First-principles data

[r²SCAN+rVV10] Ge3 Se1 Sn2 Te4 in R3m, biaxial ε∥ = -2.4%, (11-20) plane: unit cell dimension a = 4.170 Å, length of lattice vector c = 53.17 Å, volumetric mass density = 6.387 g/cm^3, average distance from each atom to its closest neighbor = 2.838 Å, minimum first-shell distance around Sn = 2.800 Å, longest Sn bond length in the first coordination shell = 3.201 Å
[r²SCAN+D3(BJ)] 1T-stannic sulfide: unit cell dimension a = 3.658 Å, length of lattice vector c = 5.945 Å, volumetric mass density = 4.406 g/cm^3, average distance from each atom to its closest neighbor = 2.569 Å, mean interlayer distance = 5.945 Å; vs lab value: a = 3.639, c = 5.868 Å (berndtite C6), density 4.6 g/cm³ (specific gravity relative to water)
[DFT-r2SCAN] silver(I) dicyanamide in Pnma, substitutional selenium on the carbon site (Se(C)) (site 2 of 2), 1/16 substitution: unit cell dimension a = 16.41 Å, cell parameter along the b axis = 3.555 Å, length of lattice vector c = 6.151 Å, mean dopant–neighbour distance over the 2 closest atoms = 1.753 Å, ΔV_atom/V_atom = 2.683 %
[DFT-r2SCAN] TiCr5Ge2 in P-4m2, at 12 GPa: unit cell dimension a = 4.548 Å, length of lattice vector c = 4.525 Å, volumetric mass density = 8.039 g/cm^3, average distance from each atom to its closest neighbor = 2.307 Å, mean first-shell distance at the Cr site = 2.622 Å
[DFT-PBEsol] indium monoantimonide-IV in Cmcm, uniaxial strain ε = +1.2% along [001]: unit cell dimension a = 6.017 Å, cell parameter along the b axis = 6.213 Å, length of lattice vector c = 17.49 Å, volumetric mass density = 7.212 g/cm^3, average distance from each atom to its closest neighbor = 2.987 Å, minimum first-shell distance around In = 3.009 Å; vs lab value: unstrained InSb (zincblende, F-43m): density 5.7751 g/cm³ (300 K)
[DFT-r2SCAN] Ag2 K1 O4 V1 in I-42m, under 2.5 GPa: unit cell dimension a = 5.842 Å, length of lattice vector c = 6.855 Å, volumetric mass density = 5.250 g/cm^3, average distance from each atom to its closest neighbor = 2.000 Å, Ag-site bond length averaged over the 4 nearest neighbours = 2.284 Å
[DFT-r2SCAN] Ba3 Zn1 in P4/mmm: unit cell dimension a = 4.192 Å, length of lattice vector c = 11.22 Å, volumetric mass density = 4.022 g/cm^3, average distance from each atom to its closest neighbor = 3.688 Å, Ba–neighbour distance averaged over the 12 closest atoms = 4.237 Å
[optB86b-vdW] PdSn2 in I41/acd: unit cell dimension a = 6.543 Å, length of lattice vector c = 24.637 Å; vs lab value: a = 6.491, c = 24.353 Å (diffraction)
[DFT-r2SCAN] B6 La1 Ni12 in Cmc21: unit cell dimension a = 9.541 Å, cell parameter along the b axis = 7.353 Å, length of lattice vector c = 11.003 Å; vs lab value: a = 9.598, b = 7.414, c = 11.075 Å (diffraction, on the paper's own axes)
[DFT-r2SCAN] Al3 B2 Ga3 P8 in R3m, substitutional silicon on the gallium site (Si(Ga)) (site 2 of 3), 11.1% Si substitution: unit cell dimension a = 3.698 Å, length of lattice vector c = 73.50 Å, mean dopant–neighbour distance over the 4 closest atoms = 2.249 Å, ΔV_atom/V_atom = -0.628 %
[DFT-r2SCAN] corundum-type divanadium trioxide in R-3c: unit cell dimension a = 4.969 Å, length of lattice vector c = 13.991 Å; vs lab value: a = 4.952, c = 14.005 Å (corundum, 298 K)
[DFT-PBEsol] Co2 Fe1 Hf3 in P4/mmm: unit cell dimension a = 3.102 Å, length of lattice vector c = 9.321 Å, volumetric mass density = 13.13 g/cm^3, average distance from each atom to its closest neighbor = 2.681 Å